Within r²SCAN, selenium replacing silicon at the interface between MoSi2(001) and Si(110) (impurity sheet density 1.59×10¹⁴ cm⁻²) (remark: an idealized interface; this method failed its lab check) is found to have a Schottky barrier height for electrons, φBn of 0.39 eV and a Schottky barrier height for holes of 0.39 eV.

Within AM05, MnFeSi8 (No. 65) (remark: doubtful: it includes the strain energy of another functional's geometry) is found to have an energy of mixing ΔE_mix (reference states: FeSi4 and MnSi4, both in space group I4/mmm) of 1.041 meV/atom.

Within r²SCAN+U, FePtInO5 (No. 1) is found to have a V/N of 11 Å3/atom.

Pt2SSeTe2 (No. 160) was studied in r²SCAN+rVV10, where its near-Fermi-level density of states (DOS, window half-width ≈ 0.2 eV) equals 0.538 states/eV per atom.

Within GGA-PBEsol, CGe4Si (No. 156) is found to have a formation energy per atom of 0.4 eV atom⁻¹.

Within HSE, Sr2HgAs2 (No. 36) is found to have a computed Eg^dir of 0.70 eV, a computed fundamental gap including spin–orbit effects of 0.65 eV and a computed minimum direct band gap with spin-orbit coupling of 0.65 eV.

2H-NbSe2 (P63/mmc) (no spin) was studied in r²SCAN+D4, where its V/N equals 22 Å3/atom. In the lab, NbSe2 (P63/mmc) shows a volume of 21.44 Å³/atom (diffraction).

Within r²SCAN, Tl2CuCl3F (Cmmm) is found to have an E_hull of 7 meV/atom, an E_coh per atom of 3.07 eV atom⁻¹, a density ρ of 6.15 g/cm³ and a formation enthalpy with spin-orbit coupling of -1.181 eV atom⁻¹.